First-principles data

* CrPt7 (space group P-1, triclinic): MACE-MPA-0 (machine-learned potential) cell volume per atom 15.3 Å^3/atom
* 15R-ZnS (space group R3m), +1.6% biaxial strain in the (0001) plane: PBEsol cell volume per atom 19.6 Å^3/atom [observed: unstrained ZnS (15-layer polytype, R3m): volume = 19.85 Å³/atom (diffraction)]
* ZnFeO2 (space group P42/mmc, tetragonal): r2SCAN+U cell volume per atom 12.1 Å^3/atom
* Ga4N2PSb (space group Amm2, orthorhombic): PET-MAD-S 1.6 (machine-learned potential) cell volume per atom 17.1 Å^3/atom
* K2AlF5 (space group P4/mmm): r2SCAN cell volume per atom 16.1 Å^3/atom [observed: volume = 16.45 Å³/atom (diffraction)]
* ZrTaSiGe3 (space group Pmm2, orthorhombic), 1 + 1 superlattice: HSE06 cell volume per atom 16.6 Å^3/atom
* Mg2OsRuO8 (space group P2): r2SCAN cell volume per atom 10.8 Å^3/atom
* BaIrGe (space group P4/nmm, tetragonal), -1.5% biaxial strain in the (001) plane: PBEsol cell volume per atom 27.3 Å^3/atom
* La2Ir3Al (space group R-3m, rhombohedral): r2SCAN cell volume per atom 19.2 Å^3/atom
* Mg3ZnO4 (space group P-6m2, hexagonal), +1.5% biaxial strain in the (0001) plane: LDA cell volume per atom 11.1 Å^3/atom
* zinc blende BeS, +1.5% biaxial strain in the (111) plane: HSE06 cell volume per atom 14.6 Å^3/atom
* In3Ga2P4Sb (space group R3m, rhombohedral): PET-OMat-S (machine-learned potential) cell volume per atom 25.9 Å^3/atom
* Cd6S5Se (space group P31m, trigonal): rev-vdW-DF2 cell volume per atom 26.5 Å^3/atom
* SrCaO4 (space group C2/m): MS1 (remark: doubtful: it relaxed to a cell whose proportions differ from the given one's by over 8%) cell volume per atom 14.4 Å^3/atom
* Rb2K2BeAsP (space group R3m): PBEsol cell volume per atom 34.4 Å^3/atom
* Ni2PdSnO5 (space group P1, triclinic): r2SCAN+U+rVV10 cell volume per atom 11.5 Å^3/atom
* AgSc2Se4 (space group Fd-3m): r2SCAN+rVV10 cell volume per atom 24.6 Å^3/atom
* Mn4Ni4BiSb3 (space group P-43m, cubic): HSE06 cell volume per atom 17.8 Å^3/atom
* CsRbK2Sr4Bi4 (space group I4mm, tetragonal): r2SCAN cell volume per atom 47.8 Å^3/atom
* Ca2GaGe3 (space group Cm): r2SCAN cell volume per atom 21.7 Å^3/atom
* CuGe2As3 (space group Cc, monoclinic), at 1 GPa: PBEsol cell volume per atom 21.7 Å^3/atom
* AlP (space group P-6m2): r2SCAN+D3(BJ) cell volume per atom 16.4 Å^3/atom
* InB3NP3 (space group Pm, monoclinic), at 6 GPa: PBEsol cell volume per atom 12.3 Å^3/atom
* Pt3Si2 (space group Cmcm, orthorhombic): PBEsol cell volume per atom 14.8 Å^3/atom
* Zr15N16 (space group P-1, triclinic): r2SCAN cell volume per atom 12.3 Å^3/atom
* Mg5PdIn (space group P4/mmm, tetragonal): PBEsol cell volume per atom 20.9 Å^3/atom
* Ca5Ag4Zn (space group P4/mmm, tetragonal): r2SCAN cell volume per atom 24.9 Å^3/atom
* Cr7Ge (space group Pm-3), +1% biaxial strain in the (001) plane: HISS cell volume per atom 11.5 Å^3/atom
* N2TeS2 (space group C2/m, monoclinic): r2SCAN+rVV10 cell volume per atom 23.5 Å^3/atom
* ZrCoNiZn (space group F-43m, cubic): r2SCAN cell volume per atom 13.9 Å^3/atom
* Mo3Ni3P2S (space group P-62m): r2SCAN cell volume per atom 12.2 Å^3/atom
* Pt7SnSb2 (space group I4/mmm, tetragonal): r2SCAN cell volume per atom 18.1 Å^3/atom